Simulation summary

With r2SCAN meta-GGA, we obtain for PdBr3F (space group #12) an interband ε2 (0.5 eV) of 3.6, an interband ε2 (0.75 eV) of 1.2, an interband ε2 (1 eV) of 2.2, an interband ε2 (1.25 eV) of 4.1, an interband ε2 (1.5 eV) of 7.0 and an interband ε2 (2 eV) of 4.1. With DFT-LDA, we obtain for Mo2TiHfO10 (space group #2) (+2.4% [001] uniaxial strain) a calculated band gap of 2.19 eV. Calculations on C12H12Cl2CuN4O10 (space group #2) with r2SCAN+rVV10 yield a distance to the next valence band of its spin of 0.83 eV and a distance to the valence top of the other spin of 0.46 eV. With r2SCAN+rVV10, we obtain for C14H14O2S2 (space group #2) an elastic constant (C44) of 7.8 GPa, an elastic constant (C55) of 11.1 GPa, an elastic constant (C66) of 7.0 GPa, an elastic constant (C14) of 4.6 GPa, an elastic constant (C15) of 3.1 GPa and an elastic constant (C16) of 4.0 GPa. With r2SCAN+U+rVV10, we obtain for Fe2Cs3Cl8 (space group #12) a states at the Fermi level per eV per atom of its element (Fe 3d) of 3.96 and a states at the Fermi level per eV per atom of its element (Cl 3p) of 0.22. Calculations on ordered Hf0.5Ti0.5Al2 (space group #216) with DFT (PBEsol) yield a density of states within about 0.4 eV of the Fermi level of 0.435 states/eV per atom. With r2SCAN+rVV10, we obtain for Cu3VS4(100) on top of Si(100) a shortest distance across of 2.24 Å. Calculations on Al3Ga3N5P (space group #25) (-1% [010] uniaxial strain) with r2SCAN meta-GGA yield a lattice constant a of 3.267 Å, a lattice constant b of 3.242 Å, a lattice constant c of 13.73 Å, a density of 4.465 g/cm³, a mean distance to the nearest neighbour of 1.961 Å and a shortest distance from Ga to its first shell of neighbours of 1.964 Å. Calculations on Ba5BiPo4O15 (space group C2/m) with r2SCAN meta-GGA yield a nearest neighbours (Po–O) of 2.12 Å, a nearest neighbours (Bi–O) of 2.27 Å and a nearest neighbours (Ba–O) of 2.69 Å. With r2SCAN meta-GGA, we obtain for HgPdLa (space group #189) a phonon energy below which half of the resistivity at 77 K lies of 8.7 meV. Calculations on Bi2In2La (space group #63) with r2SCAN+rVV10 yield an interband ε2 (0.5 eV) of 114, an interband ε2 (0.75 eV) of 59, an interband ε2 (1 eV) of 47, an interband ε2 (1.25 eV) of 39, an interband ε2 (1.5 eV) of 39 and an interband ε2 (2 eV) of 27. With r2SCAN meta-GGA, we obtain for Sn3InRh4Ba2 (space group #115) an interband ε2 (0.5 eV) of 70, an interband ε2 (0.75 eV) of 51, an interband ε2 (1 eV) of 38, an interband ε2 (1.25 eV) of 25, an interband ε2 (1.5 eV) of 17 and an interband ε2 (2 eV) of 17. With r2SCAN meta-GGA, we obtain for Sn4Mg7La3 (space group #12) a resistivity times mean free path along worst axis of 65.2 ×10⁻¹⁶ Ω m². Calculations on SnSrF6 (space group #149) (+5.4% shear deformation between [11-20] and [1-100]) with r2SCAN meta-GGA yield a static permittivity of 6.1. Experimentally, CdSe (P63mc) has a volume of 28.05 Å³/atom (diffraction). With LAK, we obtain for cadmoselite (CdSe) a volume of 30.5 Å³/atom. With MACE-MPA-0 (machine-learned potential), we obtain for MgAgCu4Co2 (space group #25) a bulk modulus of 113 GPa. With r2SCAN meta-GGA, we obtain for the (103) face of HgLi2GeSe4 (space group #121) a surface energy of 0.41 J/m2. Calculations on ZnO (space group #156) ((0001) biaxial strain, ε = +1.2%) with DFT (PBEsol) yield a lowest optical phonon at the zone centre (negative if imaginary) of 56.62 cm⁻¹. Calculations on CoNaCl4 (space group #2) with r2SCAN+U yield an energy of formation of -1.13 eV/atom. Experimentally, MoBaO3 (Pm-3m) has a formation enthalpy of -1234 kJ/mol. Calculations on cubic MoBaO3 (NM calculation) with r2SCAN meta-GGA yield an energy of formation of -2.62 eV/atom. With r2SCAN meta-GGA, we obtain for the (112) face of InFe2CuSe4 (space group #121) (terminated by 3 Se over Se and, on the other side, terminated by CuFe2In over Se) a mean surface energy of 0.38 J/m² and a mean tensile surface stress averaged over directions of 0.7 N/m. With r2SCAN+U, we obtain for NpZnPb2O6 (space group #14) a nearest neighbours (Np–O) of 2.03 Å, a nearest neighbours (Zn–O) of 2.10 Å and a nearest neighbours (Pb–O) of 2.47 Å. With r2SCAN meta-GGA, we obtain for PdCuTeO6 (space group #15) (at a temperature of 600 K) a frequency below which heat is carried in 100 nm grains (50%) of 85 cm-1 and a frequency below which heat is carried in 100 nm grains (90%) of 238 cm-1. With DFT-LDA, we obtain for Cd2Mg2ZnSe5 (space group R3m) a volume of 25.8 Å³/atom. With r2SCAN+rVV10, we obtain for NaI(100) on top of Nd2O2Se(01-11) a work of separation of 0.296 J/m², a shortest distance across of 2.36 Å and an interface dipole of 0.133 eV. In experiments on unstrained SiO2 (rutile (stishovite), P42/mnm), the highest zone-centre phonon is 967 cm⁻¹ (Raman scattering). With DFT (PBEsol), we obtain for SiO2 (space group P21/c) (-2.4% biaxial strain in the (001) plane, other dimensions held) (remark: without LO-TO splitting) a top optical phonon of 1175 cm-1. Calculations on Pd9MnTe2 (space group #123) with r2SCAN meta-GGA yield a net moment of 0.39 μB/atom. Calculations on N_O in pseudowollastonite-type BaGeO3 (Wyckoff site 8f, x = 0.11, y = 0.31, z = 0.75, optimal growth conditions for forming this defect) with r2SCAN with HSE06 band edges (remark: further charges may be stable) yield a formation energy with Fermi level at valence band top (charge +2) of 1.87 eV, a formation energy with Fermi level at valence band top (charge +1) of 2.44 eV, a formation energy with Fermi level at valence band top (charge 0) of 2.88 eV and a formation energy with Fermi level at valence band top (charge -1) of 5.24 eV. With r2SCAN+rVV10 shifted to the HSE06 gap, we obtain for K2RbCsOI2 (space group #107) a refractive index at long wavelengths of 1.72, an electronic permittivity of 2.97, a refractive index at 589 nm of 1.77, a birefringence at long wavelengths of 0.059, a birefringence at 589 nm of 0.082 and an onset of direct absorption at 1 per μm of 2.73 eV. With r2SCAN meta-GGA, we obtain for CoAg3Zn4 (space group P4/mmm) a states at the Fermi level per eV per atom of its element (Co 3d) of 0.46, a states at the Fermi level per eV per atom of its element (Ag 4d) of 0.033 and a states at the Fermi level per eV per atom of its element (Zn 3d) of 0.007. Calculations on Zr3AlN(010) on top of Ni(100) with r2SCAN+rVV10 yield a work of separation of 4.61 J/m², a shortest distance across of 2.24 Å and a contact potential of -1.05 eV. Calculations on Mo(111) on top of CaMg2Sb2(0001) with r2SCAN+rVV10 yield a shortest distance across of 2.71 Å and an interface dipole of 1.10 eV.